Calculated properties

Measurements on CdTe (F-43m) find a bulk modulus of 42.4 GPa. DFT (PBEsol) predicts that zinc-blende CdTe (No. 216) has a bulk elastic modulus of 42 GPa. PET-OMAD-S (machine-learned potential) predicts that LiMg7 (P-6m2) has a bulk elastic modulus of 33 GPa.